Crystal & Space group & Case & Theory & Remark & Result & lab value \\
\hline
USb2 & P4/nmm & +0.5% uniaxial strain along [110] & r2SCAN & - & mean density of states in a window of roughly ±0.4 eV centred on EF 0.824 states/eV per atom; largest local magnetic moment (spin contribution) 2.089 μB & unstrained USb2 (P4/nmm): ordered moment 1.88 μB (for U) \\
La8Ir4In & C2/m & - & r2SCAN & - & resistivity–mean free path product along the worst axis 40.6 ×10⁻¹⁶ Ω m² & - \\
L12 TaCo3 & Pm-3m & (111) surface, ending in TaCo3 over TaCo3 & r2SCAN & - & atom-projected moment m of the Co atoms closest to the surface 1.42 μB & - \\
Hf3Ni8Ga & R3m & - & r2SCAN & - & volume per atom 13.1 A^3/atom & - \\
KLiSnS2 & C2/m & at 4 GPa & DD-RSH-CAM & - & calculated electronic band gap 3.16 eV & - \\
PdSO4 & P4_2/m & at 600 K & r2SCAN & - & 50% quantile of the κL-weighted phonon frequency distribution for a 100 nm grain size 85 cm⁻¹; 90% quantile of the κL-weighted phonon frequency distribution for a 100 nm grain size 186 cm⁻¹ & - \\
NaTlO2 & R-3m & holes & r2SCAN + SOC & The undoped crystal's own electrons and holes change the coefficient by 10 μV/K or more up to 10¹⁹ per cm³ at 900 K, and the second set's often at heavier doping and lower temperature too. Those values hang on the gap, and on giving electrons and holes the same relaxation time. r2SCAN usually makes a gap too narrow. HSE06 gives these bands a gap of 1.80 eV & thermopower at 900 K for a doping level of 1e+18 cm⁻³ 110 μV K⁻¹; thermopower at 900 K for a doping level of 1e+19 cm⁻³ 692 μV K⁻¹; thermopower at 900 K for a doping level of 1e+20 cm⁻³ 512 μV K⁻¹; thermopower at 900 K for a doping level of 1e+21 cm⁻³ 318 μV K⁻¹ & - \\
NbTeS4 & P-1 & - & r2SCAN and r2SCAN+rVV10 & - & high-frequency relative permittivity 11.0; vibrational part of the static dielectric constant 2.98; refraction index 3.32; birefringence δ 1.523; sub-gap reflectivity R 0.289; high-frequency polarizability α∞ 26.4 Å³ per formula unit & - \\
Ca2MgAg3 & P-3m1 & - & r2SCAN & - & interband ε2 at 0.5 eV 115; interband ε2 at 0.75 eV 52; interband ε2 at 1 eV 30; interband ε2 at 1.25 eV 19; interband ε2 at 1.5 eV 11; interband ε2 at 2 eV 4.7 & - \\
InP4N7 & Pmn2_1 & - & r2SCAN & - & elastic constant C11 252 GPa; elastic constant C12 63.6 GPa; elastic constant C13 46.7 GPa; elastic constant C22 245 GPa; elastic constant C23 32.7 GPa; elastic constant C33 282 GPa & - \\
BaSb & P-62m & - & r2SCAN+rVV10 & - & root-mean-square displacement of Ba along one axis at 298 K 0.116 angstrom; root-mean-square displacement of Sb along one axis at 298 K 0.119 angstrom & - \\
CdS2O7 & P21/c & at 300 K & r2SCAN & - & κL along b 0.83 W/m-K & - \\
Ba4InO (010) & Cmcm & outermost layer half a plane of Ba, subsurface Ba & r2SCAN+rVV10 & - & workfunction 2.25 eV & - \\
Ti3Mn2Ga & P4/mmm & - & r2SCAN & - & average Bader volume per Ti atom 10.3 Å^3; average Bader volume per Mn atom 16.8 Å^3; average Bader volume per Ga atom 18.9 Å^3 & - \\
Sr2Pd6Sb & C2/m & - & r2SCAN & - & average Bader volume per Sr atom 17.7 Å^3; average Bader volume per Pd atom 20.8 Å^3; average Bader volume per Sb atom 21.5 Å^3 & - \\
Fe3Ge2 & R-3m & spins 120° order & PBEsol & - & mean density of states in a window of roughly ±0.2 eV centred on EF 1.336 states/eV per atom; largest local magnetic moment (spin contribution) 1.260 μB; relative energy ΔE (FM start = 0) 189.8 meV per Fe atom & - \\
amorphous hafnium zirconium oxide (Zr/(Hf+Zr) = 0.42) & - & - & r2SCAN with HSE06's shift & a learned potential made the glass & calculated optical gap E_opt from Tauc extrapolation 5.173 eV; refractive index at 633 nm 2.151 & - \\
La4Ga2N & C2/m & - & r2SCAN & - & electric field gradient Vzz at Ga 5.86 ×10²¹ V/m²; absolute value of eQV_zz/h at the gallium nucleus 24.2 MHz; highest NQR transition frequency for Ga 12.2 MHz & - \\
HfTiIn2 & P4/mmm & - & r2SCAN & - & N(EF) with SOC 0.51 per eV per atom & - \\
FeSn & C2/m & - & r2SCAN & - & incompressibility 86 GPa & - \\
PtV2S6 & C2/m & - & r2SCAN+rVV10 & - & σ_abs/V for a small spherical nanoparticle in water at λ = 400–700 nm 8.9 μm²/μm³; σ_abs/V for a small spherical nanoparticle in water at λ = 700–1350 nm 4.2 μm²/μm³ & - \\
Co2Be6B & P-62m & - & r2SCAN & the magnetic order is undecided & magnetic moment per atom 0.00 μ_B/atom & - \\
CaMgSn & P-62m & at 600 K & r2SCAN & - & phonon thermal conductivity 1.7 W/m-K; lattice thermal conductivity without isotope scattering 1.7 W/m-K; phonon thermal conductivity for a grain size of 100 nm 1.3 W/m-K; lattice thermal diffusivity 1.1 mm²/s; heat capacity at constant volume (Cv) 1.53 MJ/(m³ K); anharmonic phonon line width in % of frequency (heat-capacity-weighted average) 2.7 & - \\
Er2BiThO4 & P4/mmm & - & r2SCAN, from the optical spectrum & - & plasma frequency of the Drude term 4.02 eV & - \\
Li in an interfacial interstitial site of the Si0.5Ge0.5/Si(110) heterostructure & - & 1.19×10¹⁴ per cm² & HSE06 & the alloy is an ordered stand-in & energy of segregation from the silicon interior to the interface -0.09 eV; bulk-to-interface segregation energy ΔE_seg (Si0.5Ge0.5 bulk reference) 0.01 eV; dopant energy difference (Si0.5Ge0.5 interior minus Si interior) -0.10 eV & - \\
Nd2(CN2)3 & C2/m & - & r2SCAN & - & electron effective mass mn* (density of states) 2.1 mₑ; effective density of states at the conduction band edge at 300 K 7.8e+19 cm^-3; splitting between the lowest and second-lowest conduction bands 1.09 eV; effective mass (holes) 2.1 mₑ; valence-band density-of-states effective mass 4.1 mₑ; effective density of states at the valence band edge at 300 K 2.1e+20 cm^-3 & - \\
CsTlUCl6 & P-31c & - & r2SCAN+U & - & effective density of states at the valence band edge at 300 K 5.5e+20 cm^-3; splitting between the top valence band and the next same-spin band 0.00 eV; separation of the valence-band edges of the two spin channels 1.11 eV & - \\
LaRh2Si2O & I4/mmm & - & SevenNet-l3i5 (machine-learned potential) & - & ΔEf -1.28 eV/atom & - \\
BaHf(AsO4)2 & C2/m & holes & HSE06 + SOC & - & maximum S²σ/τ at 300 K 15 ×10¹⁰ W/(m K² s); maximum S²σ/τ at 600 K 25 ×10¹⁰ W/(m K² s); maximum S²σ/τ at 900 K 29 ×10¹⁰ W/(m K² s) & - \\
rock-salt YN & - & Y 3d5/2 core electrons & HSE06 & - & core-level-to-VBM binding energy difference 153.59 eV & - \\
garnet Y3Al5O12 & Ia-3d & Sb_{i} migration, +5 charge state & HSE06 & In r2SCAN a form with the displaced host atom further from the guest, or the host further rearranged, lies up to 0.6 eV below the lowest compact form & 3D migration barrier 2.50 eV & - \\
ordered K0.5Na0.5CoBr4 & P1 & - & r2SCAN+U+rVV10 & - & convex hull distance ΔE_hull 146 meV/atom; volumetric mass density 3.71 g/cm^3 & - \\